First-principles data

Formula & Space group & System & Functional & Remark & Result & expt. \\
\hline
lanthanum orthoferrite (LaFeO$_{3}$) & - & transition: Néel & r2SCAN+U fit to orders, Monte Carlo & - & antiferromagnetic ordering temperature T_N by total-energy mapping 612 K & Néel temperature 743 K (distorted perovskite, canted antiferromagnet with weak ferromagnetism) \\
AuHg3S2 & Pmma & - & rSCAN & - & calculated VBM–CBM gap 0.0 eV & - \\
InKTe$_{2}$ & I4/mcm, no. 140 & - & r2SCAN+rVV10 & - & magnetic moment per atom 0.0 μB/atom & - \\
SnLu$_{2}$O$_{2}$ & I4/mmm, no. 139 & - & r2SCAN+rVV10 & - & mean atomic volume 19 Å3/atom & - \\
2H-SiGe & - & -2.4% equibiaxial strain in (0001), other strain components zero & PBEsol & doubtful: the gap is so narrow that the bands may be inverted & orientationally averaged effective hole mass (harmonic average) 0.192 m₀ & - \\
antiperovskite Ba3SnO & Pm-3m & - & r2SCAN & - & mean atomic volume 33 Å3/atom & volume 32.34 Å³/atom (diffraction) \\
barium hexafluorosilicate & R$\bar{3}$, no. 148 & - & r2SCAN+rVV10 & - & enthalpy of formation -3.9 eV/atom & BaSiF6 (R-3m): formation enthalpy -677.42 kcal/mol \\
AlBNP & P3m1, no. 156 & uniaxial strain ε = -1.5% along [1$\bar{1}$00] & PBE & - & mean atomic volume 12 Å3/atom & - \\